| crystal | space group | case | observed | functional | remark | result |
|---|---|---|---|---|---|---|
| hexagonal SrAgAs | P63/mmc | - | - | r2SCAN with spin–orbit coupling | The undoped crystal's own electrons and holes change the coefficient by 10 μV/K or more up to 10¹⁸ per cm³ at 300 K, up to 10¹⁹ at 600 K and up to 10¹⁹ at 900 K, and the second set's often at heavier doping and lower temperature too. Those values, of which some even have their sign reversed, hang on the gap, and on giving electrons and holes the same relaxation time. r2SCAN usually makes a gap too narrow. HSE06 gives these bands a gap of 0.32 eV | thermopower S (undoped, T = 300 K) -117 uV/K; thermopower S (undoped, T = 600 K) -74 uV/K; thermopower S (undoped, T = 900 K) -41 uV/K |
| Ca2Ir2InSn3 | Cm | (010) surface, 8.7 Å film | - | r2SCAN meta-GGA | - | work function Φ 3.99 eV |
| SrScAs | P4/nmm | - | - | r2SCAN+rVV10 | - | DOS at the Fermi level 0.56 per eV per atom |
| cubic RbSrHgBi | F-43m | - | - | r2SCAN+rVV10 | - | V/N 35.4 A^3/atom |
| Fe13Zn3 | Amm2 | - | - | r2SCAN meta-GGA | - | μ_0M_s 2.06 T; spin polarization at the Fermi level -50 % |
| tetragonal RbSn2BrCl4 | I4/mcm | - | - | r2SCAN+rVV10 | - | principal EFG component Vzz at the Br site -20.8 ×10²¹ V/m²; quadrupole asymmetry parameter for bromine 0.00; Br NQCC (absolute value) 155 MHz; position of the highest-frequency peak in the bromine NQR spectrum 77.7 MHz; principal EFG component Vzz at the Cl site 9.09 ×10²¹ V/m²; quadrupole asymmetry parameter for chlorine 0.04 |
| tetragonal Cs2NiF5 | P4/mmm | -2.4% uniaxial strain along [001] | - | DFT (PBEsol) | - | net magnetization 0.00 μB per atom |
| O1-CoO2 | P-3m1 | at 600 K | - | r2SCAN+U+rVV10 | - | median group velocity of heat-carrying phonons along the direction of highest thermal conductivity 4.3 km s⁻¹; median relaxation time τ of the heat carriers in the direction of maximum thermal conductivity 6.5 ps |
| cubic CaPd3 | Pm-3m | - | - | r2SCAN meta-GGA | - | V/N 17.1 A^3/atom |
| Ni2RuAl3 | P4/mmm | - | - | r2SCAN meta-GGA | - | unscreened Drude plasma energy 5.25 eV; minimum Drude plasma frequency over polarization directions 3.74 eV; lowest-energy plasmon 20.61 eV; Q_LSP (−ε′/ε″) at 633 nm 0.13; fraction of incident sunlight absorbed by an opaque specimen 42 %; visible light transmission (VLT) through a 10 nm film 34 % |
| rhombohedral Hf2GaN | R-3m | - | - | optB86b-vdW | doubtful: it includes the strain energy of another functional's geometry | formation energy -1.21 eV atom⁻¹ |
| Sr2RhIr3Si4 | P-4m2 | - | - | r2SCAN meta-GGA | - | principal EFG component Vzz at the Sr site 2.18 ×10²¹ V/m²; quadrupole asymmetry parameter for strontium 0.30; Sr NQCC (absolute value) 16.1 MHz; position of the highest-frequency peak in the strontium NQR spectrum 2.66 MHz; quadrupole asymmetry parameter for rhodium 0.00 |
| orthorhombic YScAu2 | Amm2 | - | - | r2SCAN meta-GGA | - | Y–Au nearest-neighbor distance 2.89 angstrom; NN Au–Au separation 2.95 angstrom; Sc–Au nearest-neighbor distance 2.95 angstrom |
| a-Al2O3 with a crystalline HfWN2 metal gate, interfacial oxygen 4.5 nm⁻² | - | - | - | r2SCAN meta-GGA | a learned potential made the glass; this method failed its lab check | effective work function 4.898 eV |
| 2H-CuAlO2 | P63/mmc | Cu 2p core level, reference: copper, in space group 225 | - | r2SCAN meta-GGA | - | electron binding energy with the valence band edge Ev taken as zero 932.42 eV; binding energy shift ΔEB -0.28 eV; initial-state shift -1.29 eV; relaxation contribution to the binding energy shift 1.01 eV |
| triclinic BaGeO3 | P-1 | - | - | r2SCAN meta-GGA | - | Pugh ratio (K/G) 2.84; speed of longitudinal sound waves 4.29 km s⁻¹; vt 2.10 km s⁻¹; mean sound velocity vm 2.36 km s⁻¹; T_Debye 273 K; minimum phonon thermal conductivity 0.71 W/m·K |
| Zr2Zn | C2/m | - | - | r2SCAN meta-GGA | - | formation energy -0.20 eV atom⁻¹ |
| hexagonal Ba2Zn2Bi2O | P63/mmc | - | - | r2SCAN+rVV10 | - | shear modulus 30.3 GPa; Young's modulus of elasticity 75.0 GPa; Poisson's ratio ν 0.24; theoretical density 7.29 g/cm3; hydrostatic bulk modulus 46.9 GPa; universal anisotropy index (5G_V/GR + KV/KR − 6) 0.16 |
| cubic ordered Hg0.25Cd0.75Te | P-43m | negative charge carriers (e⁻) | - | HSE06 with spin–orbit coupling | - | 600 K Seebeck coefficient when doped to 1e+18 carriers per cubic centimeter -258 uV/K; 600 K Seebeck coefficient when doped to 1e+19 carriers per cubic centimeter -103 uV/K |
| orthorhombic SiS2(100)/hexagonal BeO(0001)A | - | - | - | r2SCAN+rVV10 | - | work of interfacial separation 0.683 J/m²; shortest nearest-neighbor distance across the interface 1.66 angstrom; interfacial dipole energy 0.646 eV |
| triclinic MgV2O4 | P-1 | - | - | r2SCAN+U | - | elastic tensor component C24 24.1 GPa; elastic tensor component C25 -0.2 GPa; elastic tensor component C26 21.1 GPa; elastic tensor component C34 12.2 GPa; elastic tensor component C35 -2.8 GPa; elastic tensor component C36 -3.0 GPa |
| cubic KI | Fm-3m | - | formation enthalpy -330 kJ/mol (298 K, thermochemical table) | HSEsol | - | formation energy -1.62 eV atom⁻¹ |
| tetragonal V2IrSi2 | P4/mbm | - | - | r2SCAN meta-GGA | - | shear modulus 125 GPa; Young's modulus of elasticity 305 GPa; Poisson's ratio ν 0.22; theoretical density 8.43 g/cm3; hydrostatic bulk modulus 178 GPa; universal anisotropy index (5G_V/GR + KV/KR − 6) 0.13 |
| trigonal LaTiVO6 | P3 | - | - | r2SCAN meta-GGA | - | Ti NQCC (absolute value) 14.6 MHz; position of the highest-frequency peak in the titanium NQR spectrum 3.12 MHz; principal EFG component Vzz at the V site 1.76 ×10²¹ V/m²; quadrupole asymmetry parameter for vanadium 0.00; V NQCC (absolute value) 2.21 MHz; position of the highest-frequency peak in the vanadium NQR spectrum 0.474 MHz |
| AuGaSe2 | P42/m | electrons | - | HSE06 with spin–orbit coupling | - | 900 K Seebeck coefficient when doped to 1e+18 carriers per cubic centimeter -653 uV/K; 900 K Seebeck coefficient when doped to 1e+19 carriers per cubic centimeter -455 uV/K; 900 K Seebeck coefficient when doped to 1e+20 carriers per cubic centimeter -267 uV/K; 900 K Seebeck coefficient when doped to 1e+21 carriers per cubic centimeter -115 uV/K |
| rhombohedral SnClF3 | R-3 | - | - | r2SCAN+rVV10 shifted to the HSE06 gap | - | photon energy hν at the 1 per micron onset of direct absorption 3.97 eV; calculated blueshift of the absorption onset from the bandgap 0.18 eV; photon energy hν at the 10 per micron onset of direct absorption 5.71 eV; direct absorption coefficient at 589 nm 0.00 per μm; limiting efficiency of a 0.5-micrometre-thick solar cell based on the direct absorption spectrum 0.0 % |
| α-Mg2V2O7 | P21/c | -3% uniaxial strain along [010], other dimensions held | - | HSE06 hybrid DFT | - | mean nearest-neighbour distance 1.737 angstrom; shortest Mg–X distance (X in the first shell) 1.987 angstrom; longest Mg bond length in the first coordination shell 2.165 angstrom |
| trigonal La3NiAl2O9 | P-3m1 | - | - | r2SCAN+U | - | width of the hyperbolic region 0.31 eV; mean ε2 over 800–2500 nm (interband only, no Drude term) 2.6 |
| triclinic ordered Ba0.5Ca0.5O2 | P-1 | - | - | r2SCAN meta-GGA | - | calculated lowest direct bandgap 3.06 eV |
| orthorhombic Ba5Si2N6 | P212121 | cobalt on the silicon site, site 4a at 0.19 0.63 0.81, in equilibrium with the phases into which the crystal would decompose | - | r2SCAN with HSE06 band edges | further charges may be stable | formation energy in the +1 charge state with the Fermi level at the valence band maximum -0.12 eV; formation energy in the 0 charge state with the Fermi level at the valence band maximum 1.10 eV; formation energy in the -1 charge state with the Fermi level at the valence band maximum 2.65 eV; formation energy in the -2 charge state with the Fermi level at the valence band maximum 4.84 eV |
| orthorhombic Ca2LaTaN4 | Pmn21 | - | - | r2SCAN meta-GGA | - | conduction-band effective mass along c 0.59 mₑ; conduction-band effective mass along a 1.8 mₑ; effective electron mass in the b direction 1.8 mₑ |
| Ca2Rh3Bi | R-3m | - | - | r2SCAN meta-GGA | - | Fermi-level DOS including spin-orbit effects 0.54 per eV per atom |